DFT results

## CrO₆SrTe in #163
r2SCAN meta-GGA results
bulk over shear modulus: 2.23
longitudinal sound speed: 5.84 km/s
transverse sound speed: 3.09 km/s
mean sound speed: 3.46 km/s
Debye temperature: 431 K
minimum lattice thermal conductivity: 1.2 W/(m K)

## B₆BrCs₃H₁₂S₄ in #186
r2SCAN meta-GGA results
bulk over shear modulus: 1.57
longitudinal sound speed: 2.99 km/s
transverse sound speed: 1.75 km/s
mean sound speed: 1.94 km/s
Debye temperature: 229 K
minimum lattice thermal conductivity: 0.57 W/(m K)

## HNaO₈P₂Zn₂ in #2
r2SCAN meta-GGA results
bulk over shear modulus: 2.11
longitudinal sound speed: 4.82 km/s
transverse sound speed: 2.60 km/s
mean sound speed: 2.90 km/s
Debye temperature: 369 K
minimum lattice thermal conductivity: 1.0 W/(m K)

## Cu₃Mn in #194
r2SCAN meta-GGA results
remark: metallic, and in good metals electrons carry most of the heat
bulk over shear modulus: 2.73
longitudinal sound speed: 4.96 km/s
transverse sound speed: 2.46 km/s
mean sound speed: 2.76 km/s
Debye temperature: 356 K
minimum lattice thermal conductivity: 1.0 W/(m K)

## Y2O2Se in P-3m1
r2SCAN meta-GGA results
bulk over shear modulus: 1.75
longitudinal sound speed: 6.13 km/s
transverse sound speed: 3.49 km/s
mean sound speed: 3.88 km/s
Debye temperature: 447 K
minimum lattice thermal conductivity: 1.1 W/(m K)

## CuGa₂Ir₂MgTi₂ in #115
r2SCAN meta-GGA results
remark: metallic, and in good metals electrons carry most of the heat
bulk over shear modulus: 3.45
longitudinal sound speed: 4.88 km/s
transverse sound speed: 2.23 km/s
mean sound speed: 2.52 km/s
Debye temperature: 308 K
minimum lattice thermal conductivity: 0.88 W/(m K)

## SrMn3O(PO4)3 in P21/m
r²SCAN+U results
bulk over shear modulus: 1.99
longitudinal sound speed: 6.13 km/s
transverse sound speed: 3.37 km/s
mean sound speed: 3.75 km/s
Debye temperature: 488 K
minimum lattice thermal conductivity: 1.4 W/(m K)

## TbMnB4 in Pbam
r2SCAN meta-GGA results
remark: metallic, and in good metals electrons carry most of the heat
bulk over shear modulus: 0.99
longitudinal sound speed: 7.85 km/s
transverse sound speed: 5.15 km/s
mean sound speed: 5.64 km/s
Debye temperature: 785 K
minimum lattice thermal conductivity: 2.2 W/(m K)

## Ba4Bi2N in I4/mmm
r²SCAN+rVV10 results
remark: metallic, and in good metals electrons carry most of the heat
bulk over shear modulus: 2.09
longitudinal sound speed: 3.04 km/s
transverse sound speed: 1.65 km/s
mean sound speed: 1.84 km/s
Debye temperature: 164 K
minimum lattice thermal conductivity: 0.32 W/(m K)

## NNb₃ in #62
r2SCAN meta-GGA results
remark: metallic, and in good metals electrons carry most of the heat
bulk over shear modulus: 2.09
longitudinal sound speed: 6.50 km/s
transverse sound speed: 3.51 km/s
mean sound speed: 3.92 km/s
Debye temperature: 472 K
minimum lattice thermal conductivity: 1.2 W/(m K)

## high-pressure clinoenstatite (MgO₃Si)
r2SCAN meta-GGA results
bulk over shear modulus: 1.44
longitudinal sound speed: 8.41 km/s
transverse sound speed: 5.05 km/s
mean sound speed: 5.58 km/s
Debye temperature: 769 K
minimum lattice thermal conductivity: 2.2 W/(m K)
experiment: MgO3Si (Pbca): mean speed of sound 5.376 km/s (measured elastic constants); MgO3Si (enstatite, Pbca): Debye temperature 734 K (298 K, from elastic constants); MgO3Si (perovskite, Pnma): longitudinal speed of sound 10.93 km/s (isotropic aggregate value), transverse speed of sound 6.69 km/s (298 K)

## Cs₃S₄Sb in #62
r²SCAN+rVV10 results
bulk over shear modulus: 2.32
longitudinal sound speed: 2.69 km/s
transverse sound speed: 1.41 km/s
mean sound speed: 1.57 km/s
Debye temperature: 142 K
minimum lattice thermal conductivity: 0.28 W/(m K)

## GdCBr in C2/m
r²SCAN+rVV10 results
remark: metallic, and in good metals electrons carry most of the heat
bulk over shear modulus: 1.86
longitudinal sound speed: 3.00 km/s
transverse sound speed: 1.68 km/s
mean sound speed: 1.87 km/s
Debye temperature: 199 K
minimum lattice thermal conductivity: 0.45 W/(m K)

## C₇H₂AgI₃O₂ in #14
r²SCAN+rVV10 results
bulk over shear modulus: 1.87
longitudinal sound speed: 2.64 km/s
transverse sound speed: 1.48 km/s
mean sound speed: 1.64 km/s
Debye temperature: 189 K
minimum lattice thermal conductivity: 0.47 W/(m K)

## InPd₁₄Te in #123
r2SCAN meta-GGA results
remark: metallic, and in good metals electrons carry most of the heat
bulk over shear modulus: 4.04
longitudinal sound speed: 4.43 km/s
transverse sound speed: 1.91 km/s
mean sound speed: 2.16 km/s
Debye temperature: 257 K
minimum lattice thermal conductivity: 0.74 W/(m K)

## C₁₆H₁₆N₄O₄ in #2
r²SCAN+rVV10 results
bulk over shear modulus: 2.24
longitudinal sound speed: 5.41 km/s
transverse sound speed: 2.86 km/s
mean sound speed: 3.20 km/s
Debye temperature: 469 K
minimum lattice thermal conductivity: 1.5 W/(m K)

## Ti4Nb3 in I4/mmm
r2SCAN meta-GGA results
remark: metallic, and in good metals electrons carry most of the heat
bulk over shear modulus: 4.45
longitudinal sound speed: 5.10 km/s
mean sound speed: 2.40 km/s
Debye temperature: 274 K
minimum lattice thermal conductivity: 0.77 W/(m K)

## Bi₈S₉ in #166
r²SCAN+rVV10 results
remark: metallic, and in good metals electrons carry most of the heat
bulk over shear modulus: 1.89
longitudinal sound speed: 2.90 km/s
transverse sound speed: 1.61 km/s
mean sound speed: 1.80 km/s
Debye temperature: 178 K
minimum lattice thermal conductivity: 0.38 W/(m K)

## gruzdevite (Cu₆Hg₃S₁₂Sb₄)
r2SCAN meta-GGA results
bulk over shear modulus: 2.43
longitudinal sound speed: 4.00 km/s
transverse sound speed: 2.06 km/s
mean sound speed: 2.31 km/s
Debye temperature: 246 K
minimum lattice thermal conductivity: 0.58 W/(m K)

## C₁₂H₂₆N₂O₁₀ in #2
r²SCAN+rVV10 results
bulk over shear modulus: 2.24
longitudinal sound speed: 4.73 km/s
transverse sound speed: 2.50 km/s
mean sound speed: 2.79 km/s
Debye temperature: 418 K
minimum lattice thermal conductivity: 1.4 W/(m K)

## MnS₂Sr in #14
r2SCAN meta-GGA results
bulk over shear modulus: 3.43
longitudinal sound speed: 4.46 km/s
transverse sound speed: 2.04 km/s
mean sound speed: 2.30 km/s
Debye temperature: 240 K
minimum lattice thermal conductivity: 0.58 W/(m K)

## AsBa₁₂Pt₅ in #12
r²SCAN+rVV10 results
remark: metallic, and in good metals electrons carry most of the heat
bulk over shear modulus: 2.64
longitudinal sound speed: 2.09 km/s
transverse sound speed: 1.05 km/s
mean sound speed: 1.18 km/s
Debye temperature: 98 K
minimum lattice thermal conductivity: 0.18 W/(m K)

## B₂FeIr₅Sc₂ in #127
r2SCAN meta-GGA results
remark: metallic, and in good metals electrons carry most of the heat
bulk over shear modulus: 2.15
longitudinal sound speed: 5.37 km/s
transverse sound speed: 2.88 km/s
mean sound speed: 3.21 km/s
Debye temperature: 404 K
minimum lattice thermal conductivity: 1.1 W/(m K)

## Nb3Br8 in P-3m1
r²SCAN+rVV10 results
bulk over shear modulus: 1.73
longitudinal sound speed: 3.26 km/s
transverse sound speed: 1.86 km/s
mean sound speed: 2.07 km/s
Debye temperature: 209 K
minimum lattice thermal conductivity: 0.45 W/(m K)

## Gd3AlO in Pm-3m
r2SCAN meta-GGA results
remark: metallic, and in good metals electrons carry most of the heat
bulk over shear modulus: 1.65
longitudinal sound speed: 4.43 km/s
transverse sound speed: 2.57 km/s
mean sound speed: 2.85 km/s
Debye temperature: 303 K
minimum lattice thermal conductivity: 0.68 W/(m K)